Simulation summary

Task: estimate the r2SCAN result for AlSr₂SbS₅ in Cmc2₁.
Answer: band gap pressure coefficient -23.0 meV/GPa, computed band gap volume deformation potential 1.10 eV, computed logarithmic volume derivative of the minimum direct bandgap 0.79 eV and bulk modulus under hydrostatic loading 47.7 GPa

Task: estimate the HSE06 result for Hg₃TlCl₇ in C2/m.
Answer: computed bandgap 3.19 eV

Task: estimate the r2SCAN result for GaCuNiCo in F4̄3m.
Answer: elastic modulus c11 193 GPa, elastic modulus c12 154 GPa and elastic modulus c44 129 GPa

Q: What does SevenNet-0 (machine-learned potential) give for SnAl₂MgO₆ in P3̄m1?
A: The atomic volume is 11.9 Å3/atom.

Task: estimate the r2SCAN+rVV10 result for LiNaTe in Pnma.
Answer: band gap pressure coefficient 154 meV/GPa, computed band gap volume deformation potential -4.12 eV, computed logarithmic volume derivative of the minimum direct bandgap -4.12 eV and bulk modulus under hydrostatic loading 26.7 GPa

Q: What does r2SCAN with HSE06 band edges give for Snᵢ in chalcopyrite SnBeP₂ (in the growth that favours it most)?
A: The E_form at the VBM (q = +1) is 4.27 eV and the E_form at the VBM (q = 0) is 4.40 eV.

Q: What does r2SCAN give for Ta₄N₅ in I4/m?
A: The atomic volume is 11.2 Å3/atom.

Task: estimate the HSE06 result for Nb₃GaBa₄O₁₂ in Im3̄m.
Answer: computed single-spin-channel band gap 4.37 eV

Q: What does r2SCAN give for AlGa₂La in C2/m?
A: The plasma energy is 2.60 eV, the rms Fermi velocity ⟨v_F²⟩^(1/2) is 6.02 ×10⁵ m/s, the ρλ is 46.3 ×10⁻¹⁶ Ω m², the ω_p,min is 2.19 eV, the ω_p,max is 2.87 eV and the product of bulk resistivity and mean free path (ρ_0λ) along the optimal axis is 40.2 ×10⁻¹⁶ Ω m².

Task: estimate the r2SCAN result for Ta3Mn4Ga in P4/mmm.
Answer: average QTAIM charge of Ta 0.63 e, average QTAIM charge of Mn -0.36 e and average QTAIM charge of Ga -0.45 e

Q: What does LDA give for monoclinic WZnO₄?
A: The a is 4.606 Å, the lattice parameter b is 5.642 Å, the c-axis lattice parameter is 4.867 Å and the lattice angle β is 90.37 deg.
Experiment gives it a = 4.684, b = 5.71, c = 4.922 Å (monoclinic wolframite, powder, diffraction, on the paper's own axes).

Task: estimate the r2SCAN result for a (111)-oriented cubic Laves phase Al₂Lu surface in Fd3̄m (outermost layer 3 Al, subsurface Lu).
Answer: vacuum work function 4.39 eV

Task: estimate the HSE06 result for Ga substituting for Sb in SrRu4Sb12 in Im-3 (1 in 24).
Answer: energy of substitution 0.66 eV

Q: What does LDA give for Pd2Sb in Cmc21?
A: The mean formation energy of a set of vacancies is 0.91 eV.

Q: What does r2SCAN give for olivine Mn₂GeS₄ (at 300 K)?
A: The frequency ω at which the normalized cumulative κ_L of 100 nm grains reaches 50% is 53 cm-1 and the frequency ω at which the normalized cumulative κ_L of 100 nm grains reaches 90% is 122 cm-1.

Q: What does r2SCAN give for Pd₆MgAs₂ in C2/m?
A: The d_NN(Pd–As) is 2.44 Å and the d_NN(Mg–Pd) is 2.64 Å.

Task: estimate the r2SCAN result for Sc5Si2Te2 in Cmce.
Answer: elastic modulus c44 39.9 GPa, elastic modulus c55 50.9 GPa and elastic modulus c66 39.8 GPa

Task: estimate the r2SCAN+rVV10 result for Bi₄PtMg₁₀ in I4/m.
Answer: avg. Bader vol. (Mg) 8.5 Å^3, avg. Bader vol. (Pt) 66.6 Å^3 and avg. Bader vol. (Bi) 61.3 Å^3

Q: What does r2SCAN give for LiNi2IrO6 in R3?
A: The atomic volume is 9.4 Å3/atom.

Q: What does HSE06 give for a (001)-oriented Ni₂MgO₄ surface in I4₁/a (outermost layer 2 O, subsurface 2 Ni, from the bulk band edges)?
A: The surface electron affinity χ is 5.22 eV.

Q: What does vdW-DF-C09 give for Ca2La2Ru in P4/mmm?
A: The min. optical phonon freq. at Γ (imag. as negative) is 28.45 cm-1.

Task: estimate the r2SCAN result for Pd₁₅Y₄Ca in P4/mmm.
Answer: free-carrier plasma energy without interband screening 4.25 eV, lowest bare plasma energy over all polarisations 4.06 eV, energy of the lowest plasmon mode 9.39 eV, solar absorptance α_s (opaque) 51 %, fraction of daylight transmitted by a 10-nm-thick film 22 % and width of the hyperbolic frequency range 0.00 eV

Task: estimate the r2SCAN result for CsIF₄ in I4/mcm.
Answer: atomic volume 23.9 Å3/atom

Task: estimate the r2SCAN+U result for MnCoP₄O₁₂ in C2/c.
Answer: G-modulus 32.9 GPa, modulus of elasticity 83.9 GPa, Poisson's ratio 0.27, mass density 3.24 g cm⁻³, bulk modulus under hydrostatic loading 59.7 GPa and elastic anisotropy index Aᵁ 0.90